HoCdRhO4 (space group #74) by hybrid DFT (HSE06) (remark: 4f levels left out) → theoretical lowest direct bandgap 1.88 eV
CsScGeSe3 (space group #11) by hybrid DFT (HSE06) → theoretical lowest direct bandgap 1.58 eV, theoretical band gap including spin-orbit coupling 1.51 eV
V5O12 (space group P1) by hybrid DFT (HSE06) → theoretical lowest direct bandgap 2.30 eV
vanadium(II) phosphate (space group #64) by hybrid DFT (HSE06) → theoretical lowest direct bandgap 3.59 eV, density 4.25 g/cc, decomposition energy ΔEd (compound minus competing phases) 44 meV atom⁻¹
lanthanum disilicate (space group #1) by DFT (r2SCAN) → theoretical lowest direct bandgap 5.01 eV
δ-erbium(III) sulfide (space group #11), using the r²SCAN-relaxed structure by HISS (remark: 4f levels left out) → theoretical lowest direct bandgap 2.72 eV; vs experimental value: band gap = 2.58 eV (monoclinic, single crystal)
Cs2Rb2KCuSb2 (space group #166) by r2SCAN+rVV10 → theoretical lowest direct bandgap 1.44 eV, theoretical band gap including spin-orbit coupling 1.28 eV
B2SbP (space group #122) by hybrid DFT (HSE06) → theoretical lowest direct bandgap 1.60 eV
Na2Au2UTe4 (space group #12) by r2SCAN+rVV10 → theoretical lowest direct bandgap 0.31 eV
V2O5 (space group P4/n) by hybrid DFT (HSE06) → theoretical lowest direct bandgap 2.42 eV; vs experimental value: V2O5 (Pmmn): smallest direct gap = 2.3 eV (powder, diffuse reflectance)
LiCaTiTaO6 (space group #4) by hybrid DFT (HSE06) → theoretical lowest direct bandgap 4.88 eV, theoretical band gap including spin-orbit coupling 4.84 eV
NbCrMnAl (space group #216) by hybrid DFT (HSE06) → theoretical lowest direct bandgap 0.46 eV